Simulation summary

compound  symmetry  method  result  measured
Mn5FeO8  I-4m2, No. 119  r²SCAN  largest atomic magnetic moment 3.87 μ_B; magnetization 0.53 T; Fermi-level spin polarization magnitude 100 %; min(E_non-FM) − E_FM -122 meV per magnetic atom  -
mullite-type Bi2Fe4O9  -  r2SCAN+rVV10  largest atomic magnetic moment 3.79 μ_B; magnetization 0.00 T  ordered moment = 3.52 μB (single crystal, for Fe, 15 K, single-crystal neutron diffraction)